Calculated properties

1. Ti₂S₃ (space group R3̄m): SCAN computed electronic band gap 0.00 eV
2. MnInPuCl6 (space group P-31c): r2SCAN+U average volume of manganese atoms by Bader partitioning 11.5 Å³, average volume of indium atoms by Bader partitioning 33.1 Å³, average volume of plutonium atoms by Bader partitioning 20.7 Å³, average volume of chlorine atoms by Bader partitioning 34.2 Å³
3. Na₃B₅O₈S (space group P2₁/c): r2SCAN meta-GGA cell volume per atom 11.5 Å³/atom; vs experiment: volume = 11.42 Å³/atom (diffraction)
4. LiBa4Ge2ON5 (space group P-1), (10-2) surface: r2SCAN meta-GGA surface formation energy 0.55 J m⁻²
5. NaCaMn2(HPO4)2(PO4) (space group C2/c): r2SCAN+U one-dimensional rms displacement of Na atoms at 0 K 0.074 angstrom, one-dimensional rms displacement of Ca atoms at 0 K 0.050 angstrom, one-dimensional rms displacement of Mn atoms at 0 K 0.044 angstrom, one-dimensional rms displacement of H atoms at 0 K 0.123 angstrom, one-dimensional rms displacement of P atoms at 0 K 0.041 angstrom, one-dimensional rms displacement of O atoms at 0 K 0.060 angstrom
6. WMoO4 (space group Cmmm): r2SCAN+U ω_max 783 1/cm, arithmetic mean of the phonon frequencies 383 1/cm, Debye temperature from the mean phonon frequency 735 K, largest phonon band gap 0 1/cm, zero-point energy correction 71.2 meV per atom, gravimetric heat capacity at constant volume (298 K) 0.323 J/g·K
7. SrPt₅Au₇ (space group Imm2): r2SCAN meta-GGA unscreened plasma energy of the conduction electrons 4.26 eV, lowest unscreened intraband plasma energy over electric-field directions 3.97 eV, plasmonic FOM (−Re ε/Im ε) at 633 nm 0.35, fraction of incident sunlight absorbed by an opaque specimen 37 %, T_vis of a 10 nm film 28 %, width of the energy range where the principal components of Re ε differ in sign 0.00 eV
8. Y₅Ga₂Bi (space group I4/mcm): r2SCAN meta-GGA cell volume per atom 27.1 Å³/atom
9. Ga₂GeS (space group I4̄2d), (102) face: r2SCAN meta-GGA surface formation energy 0.72 J m⁻²
10. C₁₁H₁₄ClNO₃S (space group P1̄): r2SCAN+rVV10 n(N 2p) per atom summed over filled states 4.1, normalized first moment of the occupied N 2p projected density of states about the VBM -5.37 eV, n(S 3p) per atom summed over filled states 1.6, normalized first moment of the occupied S 3p projected density of states about the VBM -7.25 eV, n(Cl 3p) per atom summed over filled states 5.1, normalized first moment of the occupied Cl 3p projected density of states about the VBM -2.70 eV
11. Ni₃PtPd₃Al (space group C2/c): DFT (PBEsol) formation energy from the elements -0.26 eV/atom
12. 4H-SiC, O hopping between interstitial positions, neutral: r2SCAN meta-GGA energy barrier for migration within the (0 0 1) plane 2.87 eV, upper bound to the energy barrier for migration in three dimensions 2.98 eV
13. CuHg₂InS₄ (space group Pmn2₁), Mg dopant on an In site, at the defect's most favorable μ limit: r2SCAN with HSE06 band edges E_f(q = +1, EF = E_VBM) 1.44 eV, E_f(q = 0, EF = E_VBM) 0.94 eV, E_f(q = -1, EF = E_VBM) 0.97 eV
14. Pd₈Ag (space group I4/mmm): r2SCAN meta-GGA shear modulus 51.5 GPa, elastic modulus 140 GPa, Poisson's ratio 0.36, mass per unit volume 11.7 g/cm3, hydrostatic bulk modulus 171 GPa, universal anisotropy index A^U 1.3
15. K₃CoF₆ (space group C2/m): r2SCAN+U E_hull 6 meV per atom, mass per unit volume 2.96 g/cm3; vs experiment: K3CoF6 (phase not stated): density = 3.11 g/cm³
16. AgGa₆Al (space group P1̄): r2SCAN meta-GGA g(EF) 0.32 per eV per atom
17. zinc(0001)–zirconium silicate (101) interface: r2SCAN+rVV10 (remark: this method failed a lab check: a work of adhesion's change between two substrates) W_sep 0.94 J m⁻², work of adhesion (lesser of the work of separation and twice the metal surface energy) 0.94 J m⁻²
18. Mg₄Pd₂GeSi (space group P6̄m2): r2SCAN meta-GGA n(Si 3p) per atom summed over filled states 3.7, band center ε_3p − EF of occupied Si states -3.55 eV
19. CoGaRhO₄ (space group P4₁22), for T = 600 K: r2SCAN+U 100 × F_cubic/F_harmonic at classical thermal displacements 20, four-phonon percentage of the total scattering rate of heat-carrying phonons 6, off-diagonal contribution to lattice thermal conductivity in percent 5
20. TaHfVN3 (space group P-6): r2SCAN meta-GGA cell volume per atom 11.0 Å³/atom
21. P6₃/mcm pentatitanium trisilicide (0001) on a R3̄m Bi₄Se₃(0001) substrate: r2SCAN+rVV10 W_sep 2.28 J m⁻², shortest nearest-neighbour distance across the interface 2.53 angstrom, interfacial contact potential -2.07 eV
22. geikielite (MgTiO₃) (space group R3̄): r2SCAN meta-GGA modulus of the titanium nuclear quadrupole coupling e²Qq/h 17.8 MHz, highest NQR transition frequency for Ti 3.82 MHz, principal component of the electric field gradient at the oxygen site -1.89 ×10²¹ V/m², EFG asymmetry (O) 0.68, modulus of the oxygen nuclear quadrupole coupling e²Qq/h 1.17 MHz, highest NQR transition frequency for O 0.326 MHz
23. SrCa2O3 (space group P-3m1): DFT-LDA lowest Γ-point phonon frequency excluding acoustic modes (imaginary reported as negative) 124.0 1/cm, one-third of the trace of the high-frequency dielectric tensor 3.902, directionally averaged long-wavelength refractive index 1.975, birefringence Δn (ne − no) 0.002
24. Cs3RbK2H6 (space group C2/m): r2SCAN+rVV10 me* at 18° from [101̄] 0.72 m_e, electron effective mass perpendicular to that direction 0.46 m_e